1. Ti2Pt3Ni3 (Pmmm): DFT-PBEsol volume 13.1 Å³/atom
2. Ag4Cd3Sn (Pmma): DFT-r2SCAN volume 19.4 Å³/atom
3. Zr3Cu4Ge2 (P-62m): DFT (LDA) volume 15.1 Å³/atom
4. Y6Al2CN (Fm-3m, cubic): DFT-r2SCAN volume 22.5 Å³/atom
5. Ti3Ta2Rh (Cmmm, orthorhombic): DFT-r2SCAN volume 16.4 Å³/atom
6. In2GeTe (I-42d, tetragonal): PET-OMat-S (machine-learned potential) volume 34.2 Å³/atom
7. Tl2BaMnBr6 (P2_1/c, monoclinic): r²SCAN+U+rVV10 volume 33.4 Å³/atom
8. Pd6CuZn2 (Fmmm): DFT-r2SCAN volume 14.1 Å³/atom
9. CaMgMn2Ge2 (P4mm): DFT-r2SCAN volume 19.6 Å³/atom
10. Pd (Fm-3m): GFN1-xTB (tight binding) volume 15.8 Å³/atom; vs measured: volume = 14.75 Å³/atom (diffraction)
11. Ge3Pb6C (R3m, rhombohedral): DFT-r2SCAN volume 31.2 Å³/atom
12. GaNbO4 (P1), P1 order with 65% unlike pairs: MACE-MPA-0 (machine-learned potential) volume 13.2 Å³/atom; vs measured: GaNbO4 (C2): volume = 12.59 Å³/atom (diffraction)